1. AgCuSn (No. 160): PBEsol V/N 17.8 A^3/atom
2. Cu2MnF6 (No. 164): PBE V/N 21.6 A^3/atom
3. BaCoTeO6 (No. 182): r2SCAN+U ρ_calc 5.39 g cm⁻³, E_hull (compound itself excluded from the hull) 0 meV atom⁻¹
4. Ta4Cu5Al3 (No. 38): PBE calculated band gap E_g 0.00 eV
5. delafossite AgRhO2 (No. 166): PBEsol average relative phonon linewidth at 300 K (PBEsol) 0.9 %, phonon thermal conductivity κ_ph in the direction where it is lowest, from the Boltzmann equation with the PBEsol functional at 300 K 33.41 W/mK, lattice thermal conductivity anisotropy κ_max/κ_min at 300 K (PBEsol, BTE) 2.00, κ_L in the highest-conductivity direction (BTE, PBEsol, 300 K) 66.81 W/mK, phonon mean free path at 50% cumulative lattice thermal conductivity at 300 K (BTE, PBEsol) 81.3 nm, κ_l,avg (300 K, isotopically pure, BTE, PBEsol) 56.15 W/mK
6. MgRh6PbB (No. 216): a learned potential, Reuss's bound at 300 K, on a structure that the potential relaxed and DFT didn't K_R (300 K, MLIP) 195.1 GPa
7. HfSiC2 (No. 115), -0.75% equibiaxial strain in (001): LAK V/N 13.1 A^3/atom
8. CaCd2Sb2 (No. 164): PBE V/N 29.3 A^3/atom; vs experiment: volume = 28.44 Å³/atom (diffraction)
9. MoNiSi (No. 63): r²SCAN V/N 12.1 A^3/atom
10. TaIrSi (Pnma): r²SCAN enthalpy of formation -0.88 eV/atom
11. technetium tribromide (No. 15): r2SCAN+rVV10 ρ_calc 5.43 g cm⁻³, E_hull (compound itself excluded from the hull) 26 meV atom⁻¹, cohesive energy of the solid 3.28 eV/atom
12. ammonium tetrafluorogallate (No. 120): r2SCAN+D4 ρ_calc 3.16 g cm⁻³, E_hull (compound itself excluded from the hull) -34 meV atom⁻¹
13. BeGeF4 (No. 31): PBEsol magnetic moment 0.00 μB per atom
14. PbSnO2 (P4mm), sheet, 2 layers: HSE06@PBE calculated E_g^dir 2.078 eV
15. Tc2Os7C (No. 194): r²SCAN magnetic moment 0.00 μB per atom
16. CrTi2F9 (No. 5): r2SCAN+U+rVV10 ρ_calc 3.00 g cm⁻³, E_hull (compound itself excluded from the hull) 28 meV atom⁻¹